Q: What does r2SCAN meta-GGA give for Au5Sn2Ge2 (C2/m, no. 12)?
A: The resistivity–mean free path product along the worst axis is 26.1 ×10⁻¹⁶ Ω m².

Task: estimate the r2SCAN meta-GGA result for Ti2CrB6 (P6/mmm, no. 191).
Answer: elastic tensor component C11 660 GPa, elastic tensor component C12 80.3 GPa, elastic tensor component C13 89.1 GPa, elastic tensor component C33 441 GPa and elastic tensor component C44 223 GPa

Q: What does GFN1-xTB (tight binding) give for B6NP5 (Pmm2) (+3% biaxial strain in the (001) plane, other dimensions held)?
A: The mh* (harmonic average over directions) is 0.278 mₑ, the strain energy is 25.56 meV/atom and the half-trace of the in-plane stress tensor (compression negative) is 11.75 GPa.

Task: estimate the HSE06 hybrid DFT result for a (103)-oriented surface of BaYFe2O5 (P4/mmm, no. 123) (0.5 O (out of YO) termination above O, Ba and Fe, from the bulk band edges).
Answer: surface electron affinity (EA) 1.8 eV

Q: What does WC give for B2 VRu (Pm-3m, no. 221) (started as P4/mmm) (remark: doubtful: it includes the strain energy of another functional's geometry)?
A: The energy per atom referenced to the CsCl-type structure is -0.030 meV/atom.

Task: estimate the r2SCAN meta-GGA result for Ag4Zn8In (Pmm2).
Answer: ε2 at 3 eV excluding the intraband (Drude) term 11 and ε2 at 5 eV excluding the intraband (Drude) term 2.6

Measurements on W (Pm-3n) find a density of 19.1 g/cm³ (β (A15, Cr3Si type), pycnometric). Measurements on W (Im-3m) find a cohesive energy of 851 kJ/mol (sublimation enthalpy).
Task: estimate the r2SCAN meta-GGA result for W (Pm-3n, no. 223).
Answer: ρ 18.92 g cm⁻³, decomposition energy ΔEd (compound minus competing phases) 111 meV/atom, cohesive energy 7.86 eV/atom and Fermi-level density of states 0.30 per eV per atom

Q: What does r2SCAN meta-GGA give for K3AgF7 (Cm, no. 8)?
A: The paramagnetic Curie temperature θp is 0.11 K.

In experiments on NbPt3 (P21/m), the volume is 15.35 Å³/atom (diffraction).
Task: estimate the DFT (PBEsol) result for NbPt3 (Fmmm, no. 69).
Answer: atomic volume 15 A^3/atom

Q: What does HSE06 hybrid DFT give for Ca2YBiO6 (R-3)?
A: The calculated minimum direct band gap is 4.20 eV, the calculated energy gap including spin-orbit interaction is 3.98 eV and the calculated minimum vertical band gap in the presence of SOC is 4.23 eV.

Q: What does r2SCAN meta-GGA give for the 151Eu Mössbauer spectrum of EuPtSn (Pnma)?
A: The europium isomer shift referenced to EuF3 is -7.5 mm/s, the e²qQ for Eu is 7.99 mm/s, the Vzz at the Eu nucleus is 6.35 ×10²¹ V/m² and the η of the EFG at Eu is 0.27.

Q: What does r2SCAN+rVV10 give for BiI3 (P-31m) (at 300 K)?
A: The frequency at which the normalised accumulated lattice thermal conductivity for 100 nm crystallites reaches 50% is 23 cm^-1 and the frequency at which the normalised accumulated lattice thermal conductivity for 100 nm crystallites reaches 90% is 85 cm^-1.

Task: estimate the r2SCAN meta-GGA result for Y2AuSn (Amm2, no. 38).
Answer: L* 76, CIELAB a* (+ red, − green) -3, CIE b* 9 and colour coordinate C* (CIELAB) 10

Q: What does r2SCAN with HSE06 band edges give for a Ni_{Ge} center in BGO (Bi4Ge3O12) (in the growth that favours it most) (remark: further charges may be stable)?
A: The formation energy with the Fermi level at midgap is 0.86 eV.

Q: What does r2SCAN meta-GGA give for VCrCoIr (Pmmm)?
A: The free-carrier plasma energy without interband screening is 4.14 eV, the smallest principal value of unscreened ħω_p is 2.90 eV, the ħω of the lowest plasmon is 12.57 eV, the solar absorptance αs (opaque) is 36 %, the luminous transmittance of a 10 nm thick film is 12 % and the width of the photon-energy range with hyperbolic dispersion is 0.00 eV.

Task: estimate the HSE06 hybrid DFT result for AgCu2GaS4 (Pmn2_1, no. 31).
Answer: calculated band gap Eg 0.0 eV

Task: estimate the HSE06 hybrid DFT result for GeSn2Te3 (P-3m1, no. 164).
Answer: formation energy from the elements -0.2 eV/atom

Task: estimate the HSE06 hybrid DFT result for RaMn2Bi2 (I4/mmm) (remark: not the ground state).
Answer: calculated band gap Eg 0.0 eV

Task: estimate the DFT (PBEsol) result for InGa4AlSb6 (Cm, no. 8).
Answer: atomic volume 30 A^3/atom

Q: What does DFT (PBEsol) give for Pt6AgAu (P4/mmm) (-3% biaxial strain in the (001) plane)?
A: The density of states within about 0.2 eV of the Fermi energy is 0.970 states/eV per atom and the half-trace of the in-plane stress tensor (compression negative) is -8.523 GPa.

Q: What does r2SCAN meta-GGA give for Pd6Al5 (P-1, no. 2) (no spin)?
A: The atomic volume is 15 A^3/atom.

Task: estimate the r2SCAN with HSE06 band edges result for N on O's site in WMoO6 (Amm2) (site 4e at 0.5 0.24 0.34, in the growth that favours it most).
Answer: ΔEf(q = 0) with the Fermi energy at the VBM 4.51 eV and ΔEf(q = -1) with the Fermi energy at the VBM 5.70 eV

Q: What does r2SCAN+rVV10 give for C15H14Cl2FNO3 (P-1, no. 2)?
A: The electron band mass is 17.00 mₑ.

Task: estimate the r2SCAN with HSE06 band edges result for a N_{O} center in orthorhombic perovskite CaTiO3 (site 8d at 0.21 0.54 0.71, in the growth that favours it most) (remark: further charges may be stable; By its imaginary polar vibration the perfect crystal would distort at 0 K, and these numbers are for the undistorted form).
Answer: ΔEf(q = +3) with the Fermi energy at the VBM -3.27 eV, ΔEf(q = +2) with the Fermi energy at the VBM -1.09 eV, ΔEf(q = +1) with the Fermi energy at the VBM 1.19 eV, ΔEf(q = 0) with the Fermi energy at the VBM 2.38 eV and ΔEf(q = -1) with the Fermi energy at the VBM 4.06 eV